* C15H12AuNO2 in P-1: hybrid DFT (HSE06) calculated min. direct gap 3.25 eV, bandgap calculated with spin–orbit coupling (SOC) 3.17 eV, calculated spin-orbit-corrected direct band-gap energy 3.17 eV
* chromium silicon tritelluride in R-3, No. 148: hybrid DFT (HSE06) calculated min. direct gap 1.28 eV, bandgap calculated with spin–orbit coupling (SOC) 0.68 eV; vs lab value: smallest direct gap = 1.2 eV, band gap = 0.4 eV (layered rhombohedral R-3, single crystal, 300 K, UV-visible absorption)